{"formula": "VFeSb", "sg": "F-43m", "xc": "r2SCAN", "highest magnetic moment on any atom [Bohr magnetons]": 1.81, "μ0M [T]": 0.00, "magnitude of the spin polarisation of the Fermi-level density of states [%]": 97}
{"formula": "Li3CoFe2O6", "sg": "C2/m, no. 12", "xc": "r2SCAN", "highest magnetic moment on any atom [Bohr magnetons]": 3.91, "μ0M [T]": 0.00, "energy change from FM to the most stable non-FM ordering [meV per magnetic atom]": -3}
{"formula": "BaLa2Mn4As4O2", "sg": "I4/mmm", "xc": "r2SCAN", "highest magnetic moment on any atom [Bohr magnetons]": 3.92, "μ0M [T]": 0.00, "energy change from FM to the most stable non-FM ordering [meV per magnetic atom]": -469}
{"formula": "Ni5Cu6", "sg": "C2/m", "xc": "r2SCAN", "remark": "the magnetic order is undecided", "highest magnetic moment on any atom [Bohr magnetons]": 0.48, "μ0M [T]": 0.18, "magnitude of the spin polarisation of the Fermi-level density of states [%]": 58, "energy change from FM to the most stable non-FM ordering [meV per magnetic atom]": 1}
{"formula": "TlCu2VO5", "sg": "P4mm, no. 99", "xc": "r2SCAN+U+rVV10", "highest magnetic moment on any atom [Bohr magnetons]": 0.61, "μ0M [T]": 0.00, "energy change from FM to the most stable non-FM ordering [meV per magnetic atom]": -161}
{"formula": "ZnFe2GeN4", "sg": "I-4, no. 82", "xc": "r2SCAN", "highest magnetic moment on any atom [Bohr magnetons]": 3.39, "μ0M [T]": 0.00, "energy change from FM to the most stable non-FM ordering [meV per magnetic atom]": -522}
{"formula": "MnCoGa", "sg": "P-3m1", "xc": "r2SCAN", "highest magnetic moment on any atom [Bohr magnetons]": 3.54, "μ0M [T]": 0.00, "magnitude of the spin polarisation of the Fermi-level density of states [%]": 0.00, "energy change from FM to the most stable non-FM ordering [meV per magnetic atom]": -25}
{"formula": "Ir3O7", "sg": "P21/c, no. 14", "xc": "r2SCAN", "remark": "the magnetic order is undecided", "highest magnetic moment on any atom [Bohr magnetons]": 0.10, "μ0M [T]": 0.00, "magnitude of the spin polarisation of the Fermi-level density of states [%]": 5, "energy change from FM to the most stable non-FM ordering [meV per magnetic atom]": 1}
{"formula": "Mn3IrCu4", "sg": "R-3m", "xc": "r2SCAN", "highest magnetic moment on any atom [Bohr magnetons]": 3.77, "μ0M [T]": 0.00, "magnitude of the spin polarisation of the Fermi-level density of states [%]": 0.00, "energy change from FM to the most stable non-FM ordering [meV per magnetic atom]": -197}
{"formula": "MgMnCo3Ge", "sg": "P63mc", "xc": "r2SCAN+rVV10", "highest magnetic moment on any atom [Bohr magnetons]": 3.88, "μ0M [T]": 1.29, "magnitude of the spin polarisation of the Fermi-level density of states [%]": 12, "energy change from FM to the most stable non-FM ordering [meV per magnetic atom]": 33}
{"formula": "MgMnVF6", "sg": "P42nm", "xc": "r2SCAN+U", "highest magnetic moment on any atom [Bohr magnetons]": 4.25, "μ0M [T]": 0.21, "energy change from FM to the most stable non-FM ordering [meV per magnetic atom]": -10}
{"formula": "Co4Ga3Ge", "sg": "Im-3m", "xc": "r2SCAN", "remark": "the magnetic order is undecided", "highest magnetic moment on any atom [Bohr magnetons]": 0.85, "μ0M [T]": 0.00, "magnitude of the spin polarisation of the Fermi-level density of states [%]": 0.00, "energy change from FM to the most stable non-FM ordering [meV per magnetic atom]": -1}
{"formula": "FeAl2TiN4", "sg": "P3m1, no. 156", "xc": "r2SCAN", "remark": "the magnetic order is undecided", "highest magnetic moment on any atom [Bohr magnetons]": 3.20, "μ0M [T]": 0.00, "magnitude of the spin polarisation of the Fermi-level density of states [%]": 0.00}
{"formula": "Ca2MgMn2As2O2", "sg": "I4/mmm, no. 139", "xc": "r2SCAN", "highest magnetic moment on any atom [Bohr magnetons]": 3.82, "μ0M [T]": 0.00, "energy change from FM to the most stable non-FM ordering [meV per magnetic atom]": -529}
{"formula": "YMnSi", "sg": "P4/nmm, no. 129", "xc": "r2SCAN", "highest magnetic moment on any atom [Bohr magnetons]": 3.59, "μ0M [T]": 0.00, "magnitude of the spin polarisation of the Fermi-level density of states [%]": 0.00, "energy change from FM to the most stable non-FM ordering [meV per magnetic atom]": -164}
{"formula": "full-Heusler Rh2FeSn", "sg": "Fm-3m, no. 225", "xc": "r2SCAN", "highest magnetic moment on any atom [Bohr magnetons]": 3.37, "μ0M [T]": 0.00, "magnitude of the spin polarisation of the Fermi-level density of states [%]": 0.00, "energy change from FM to the most stable non-FM ordering [meV per magnetic atom]": -13, "experimental value": "Rh2FeSn (tetragonally distorted Heusler, I4/mmm): saturation moment per atom = 0.76 μB (from low-field study)"}
{"formula": "CaNdNi6", "sg": "R3m, no. 160", "xc": "r2SCAN", "remark": "4f moments left out; the magnetic order is undecided", "highest magnetic moment on any atom [Bohr magnetons]": 0.49, "μ0M [T]": 0.15, "magnitude of the spin polarisation of the Fermi-level density of states [%]": 36}
{"formula": "CaNi47Cu16", "sg": "I4/mmm, no. 139", "xc": "r2SCAN", "highest magnetic moment on any atom [Bohr magnetons]": 0.70, "μ0M [T]": 0.44, "magnitude of the spin polarisation of the Fermi-level density of states [%]": 59, "energy change from FM to the most stable non-FM ordering [meV per magnetic atom]": 14}
{"formula": "Mn2Ti3O8", "sg": "C2/m, no. 12", "xc": "r2SCAN+U+rVV10", "highest magnetic moment on any atom [Bohr magnetons]": 4.20, "μ0M [T]": 0.00, "energy change from FM to the most stable non-FM ordering [meV per magnetic atom]": -2}
{"formula": "V9Te8", "sg": "P1, no. 1", "xc": "r2SCAN+rVV10", "highest magnetic moment on any atom [Bohr magnetons]": 2.15, "μ0M [T]": 0.00, "magnitude of the spin polarisation of the Fermi-level density of states [%]": 0.00}
{"formula": "Pu2O2S", "sg": "P-3m1", "xc": "r2SCAN", "highest magnetic moment on any atom [Bohr magnetons]": 4.30}
{"formula": "FePdPt", "sg": "P4mm, no. 99", "xc": "r2SCAN", "remark": "the magnetic order is undecided", "highest magnetic moment on any atom [Bohr magnetons]": 3.33, "μ0M [T]": 1.06, "magnitude of the spin polarisation of the Fermi-level density of states [%]": 54, "energy change from FM to the most stable non-FM ordering [meV per magnetic atom]": 1}
{"formula": "Sc2Mg6N", "sg": "R-3m", "xc": "r2SCAN", "remark": "the magnetic order is undecided", "highest magnetic moment on any atom [Bohr magnetons]": 0.15, "μ0M [T]": 0.05, "magnitude of the spin polarisation of the Fermi-level density of states [%]": 1, "energy change from FM to the most stable non-FM ordering [meV per magnetic atom]": -1}
{"formula": "NaFe4In5Mo6O32", "sg": "P1, no. 1", "xc": "r2SCAN+U", "highest magnetic moment on any atom [Bohr magnetons]": 3.90, "μ0M [T]": 0.00, "energy change from FM to the most stable non-FM ordering [meV per magnetic atom]": -152}
{"formula": "Fe2TcAl", "sg": "Fm-3m", "xc": "r2SCAN", "highest magnetic moment on any atom [Bohr magnetons]": 2.66, "μ0M [T]": 0.00, "magnitude of the spin polarisation of the Fermi-level density of states [%]": 0.00, "energy change from FM to the most stable non-FM ordering [meV per magnetic atom]": -145}
{"formula": "TaW2Mn4B4", "sg": "I4/mmm", "xc": "PBEsol", "remark": "the magnetic order is undecided", "highest magnetic moment on any atom [Bohr magnetons]": 1.10, "μ0M [T]": 0.00, "magnitude of the spin polarisation of the Fermi-level density of states [%]": 0.00, "energy change from FM to the most stable non-FM ordering [meV per magnetic atom]": -4}
{"formula": "Cr(BF4)F", "sg": "C2/c", "xc": "r2SCAN+U", "remark": "the magnetic order is undecided", "highest magnetic moment on any atom [Bohr magnetons]": 3.10, "μ0M [T]": 0.49, "energy change from FM to the most stable non-FM ordering [meV per magnetic atom]": 0.0}
{"formula": "CaV2O(PO4)2", "sg": "Pnma, no. 62", "xc": "r2SCAN+U", "remark": "the magnetic order is undecided", "highest magnetic moment on any atom [Bohr magnetons]": 1.60, "μ0M [T]": 0.28, "energy change from FM to the most stable non-FM ordering [meV per magnetic atom]": 1}
{"formula": "chromium(III) fluoride", "sg": "P6322, no. 182", "xc": "r2SCAN+U+rVV10", "highest magnetic moment on any atom [Bohr magnetons]": 2.39, "μ0M [T]": 0.00, "energy change from FM to the most stable non-FM ordering [meV per magnetic atom]": -12.7, "experimental value": "CrF3 (R-3c): ordered moment = 3 μB (for Cr, 4.2 K)"}
{"formula": "ScMn6Sn6", "sg": "P6/mmm, no. 191", "xc": "r2SCAN", "remark": "the magnetic order is undecided", "highest magnetic moment on any atom [Bohr magnetons]": 3.57, "μ0M [T]": 0.00, "magnitude of the spin polarisation of the Fermi-level density of states [%]": 0.00, "energy change from FM to the most stable non-FM ordering [meV per magnetic atom]": -3, "experimental value": "ordered moment = 2.15 μB (powder, for Mn, 2 K, neutron diffraction)"}
{"formula": "Bi3MnO7", "sg": "Pm", "xc": "r2SCAN+U", "remark": "the magnetic order is undecided", "highest magnetic moment on any atom [Bohr magnetons]": 2.68, "μ0M [T]": 0.23, "energy change from FM to the most stable non-FM ordering [meV per magnetic atom]": -1}
{"formula": "iron phosphate", "sg": "C2, no. 5", "xc": "r2SCAN+U", "highest magnetic moment on any atom [Bohr magnetons]": 3.33, "μ0M [T]": 0.00, "energy change from FM to the most stable non-FM ordering [meV per magnetic atom]": -4, "experimental value": "FePO4 (Pnma): ordered moment = 4.15 μB (for Fe, at 2 K, by neutron diffraction, on a powder)"}